DFT results

Hg2ZnTe2Cl2 in I212121 was studied in r2SCAN+rVV10, where its volume equals 29 Å³ per atom.
Within DD-r2SCANH with spin-orbit coupling, lanthanum molybdenum nitride (La<sub>3</sub>MoN<sub>5</sub>) in I4/mcm, No. 140 is found to have an excess of the least direct gap over the band gap by DD-r2SCANH of 0.03 eV.
Within anisotropic Eliashberg theory in PBEsol, ordered K<sub>0.5</sub>Na<sub>0.5</sub> in P6<sub>3</sub>/mmc, No. 194 is found to have a superconducting temperature by anisotropic Eliashberg theory of 0.0 K.
delta-Al<sub>3</sub>Ni<sub>2</sub> (2 GPa) was studied in DFT (PBEsol), where its resistivity from phonons at 300 K (in the basal plane) equals 4.491 μΩ cm, its resistivity from phonons at 300 K (along c) equals 6.329 μΩ cm, its electron-phonon coupling constant λ equals 0.134 and its electrons' mean free path at 300 K equals 29.44 nm.
Be5CN2 in P63mc was studied in r2SCAN meta-GGA, where its theoretical band gap equals 2.3 eV.
Within PBEsol+DMFT at 600 K with a fixed double counting, paramagnetic, titanium iron arsenide (TiFeAs) in P4/nmm, No. 129 (double counting: fixed, kelvin: 600) is found to have a paramagnet's gap by DMFT of 0.0 eV, a mass enhancement by DMFT of 2.7, an electronic heat capacity coefficient γ by DMFT, per formula unit of 31.8 mJ/(mol K²), a paramagnet's largest lasting local moment along one axis by DMFT of 1.3 μB and a largest instantaneous local moment along one axis by DMFT of 2.09 μB.
Within HSE06 hybrid DFT, mercurous sulphate in P2/c, No. 13 is found to have a theoretical band gap of 3.2 eV.
NaYSi<sub>2</sub>O<sub>6</sub> in P2<sub>1</sub>/c, No. 14 was studied in r2SCAN meta-GGA, where its density equals 3.30 g/cm³, its energy above competing phases equals 5 meV/atom and its cohesive energy equals 6.32 eV/atom.
ClV⁺ in 3C-SiC at (+2, −2, +1)% strain, 2.7% ¹³C and 7% ²⁹Si was studied in VASP (PBE) and PyCCE, where its contact coupling a of ¹³C at C1 equals 33.9 MHz, its nuclear memories per centre equals 0.937, its Ramsey time T2* equals 0.985 µs and its Hahn-echo time T2 equals 0.963 ms.
Within PET-OMAD-S (machine-learned potential), Ag<sub>3</sub>Rh intermetallic in Pm-3m, No. 221 is found to have a volume of 16 Å³ per atom.
sulvanite copper niobium selenide was studied in DFT (PBEsol), where its theoretical band gap equals 1.3 eV. Measurements on it find a band gap of 2.14 eV (powder, optical absorption).
Within GFN1-xTB (tight binding), beta-silicon nitride in P6<sub>3</sub>/m, No. 176 (+1% (10-10) biaxial strain) is found to have a theoretical smallest direct gap of 5.206 eV. Experimentally, unstrained Si3N4 (c (cubic), Fd-3m) has a band gap of 4.8 eV.
Within PBEsol on HSE06 bands + SOC, antifluorite Na2Se in Fm-3m (-2% biaxial strain in the (110) plane) is found to have an electron mobility at 300 K (mean over directions) of 108.2 cm²/(V s), an electron mobility at 300 K (in the strained plane, on average) of 108.8 cm²/(V s) and an electron mobility at 300 K (normal to the strained plane) of 106.8 cm²/(V s).
ordered Ge<sub>0.5</sub>Si<sub>0.5</sub>C in P-4m2, No. 115 was studied in GFN1-xTB (tight binding), where its hole mass (harmonic mean over directions) equals 0.650 m_e.
MgO in Fm-3m was studied in DFT (PBEsol), where its shear modulus (Hill average) equals 125.4 GPa, its Young's modulus (Hill average) equals 297.4 GPa, its elastic constant C11 equals 293.4 GPa, its elastic constant C12 equals 90.38 GPa and its elastic constant C44 equals 144.4 GPa. When it is measured, the shear modulus is 131 GPa (periclase, 298 K, isotropic aggregate (VRH)), the Young's modulus is 300 GPa (298 K), the C11 is 289 GPa (single crystal, 293 K), the C12 is 91 GPa (rock-salt) and the C44 is 160 GPa (rocksalt, extrapolated to athermal (static) limit).
Within r2SCAN+rVV10, with polar phonons by Feynman's polaron, calcium yttrium telluride (CaY<sub>2</sub>Te<sub>4</sub>) in P2/m, No. 10 is found to have a mass of the electrons' large polaron of 0.470 mₑ.